{"compound": "trigonal LiMg4Sn2B6", "space_group": "P-3m1", "method": "r2SCAN+rVV10", "volume [Å³ per atom]": 13.0}
{"compound": "CuPt3O4", "space_group": "Pm-3n", "method": "DFT-r2SCAN", "volume [Å³ per atom]": 11.5}
{"compound": "monoclinic Cd4Zn2Se3Te3", "space_group": "Cm", "system": "ε_[010] = -1.2%, uniaxial", "method": "Stillinger-Weber (force field)", "volume [Å³ per atom]": 28.7}
{"compound": "rhombohedral MnF3", "space_group": "R-3", "method": "PBE+U", "volume [Å³ per atom]": 14.4, "expt.": "MnF3 (C2/c): volume = 12.55 Å³/atom (diffraction)"}
{"compound": "tetragonal ZrHfC2", "space_group": "P4/mmm", "method": "DFT-r2SCAN", "volume [Å³ per atom]": 12.8}
{"compound": "antifluorite Na2Se", "method": "DFT-r2SCAN", "volume [Å³ per atom]": 26.0, "expt.": "volume = 26.31 Å³/atom (diffraction)"}
{"compound": "BaCdSb2", "space_group": "P4/nmm", "method": "r2SCAN+rVV10", "volume [Å³ per atom]": 31.8}
{"compound": "Ca2CrTiO6", "space_group": "P21/c", "method": "DFT-r2SCAN", "volume [Å³ per atom]": 10.8}
{"compound": "cubic Zn3Au", "space_group": "Fm-3m", "method": "DFT-PBE", "volume [Å³ per atom]": 15.6, "expt.": "Zn3Au (Pm-3n): volume = 15.43 Å³/atom (diffraction)"}
{"compound": "rhombohedral Sr3Ga3Si2GeH3", "space_group": "R3", "method": "PET-OMAD-S (machine-learned potential)", "volume [Å³ per atom]": 18.2}
{"compound": "MgHg", "space_group": "Pm-3m", "method": "PET-OMAD-S (machine-learned potential)", "volume [Å³ per atom]": 20.3, "expt.": "volume = 20.35 Å³/atom (diffraction)"}
{"compound": "monoclinic LiFe6PdN2", "space_group": "Cm", "method": "DFT-r2SCAN", "volume [Å³ per atom]": 11.1}